{"compound": "Ti₃Ta₃Mn₆Ge₂Si₄", "space_group": "P6̄2m", "method": "r²SCAN", "V/N [Å³/atom]": 15}
{"compound": "27R-SiC", "method": "HSE", "V/N [Å³/atom]": 10, "experiment": "volume = 10.34 Å³/atom (27-layer polytype, diffraction)"}
{"compound": "CsKPH", "space_group": "P3m1", "method": "r²SCAN+rVV10", "V/N [Å³/atom]": 30}
{"compound": "Rb2CdF2Cl2", "space_group": "I4/mmm", "method": "r²SCAN+D3(BJ)", "V/N [Å³/atom]": 23}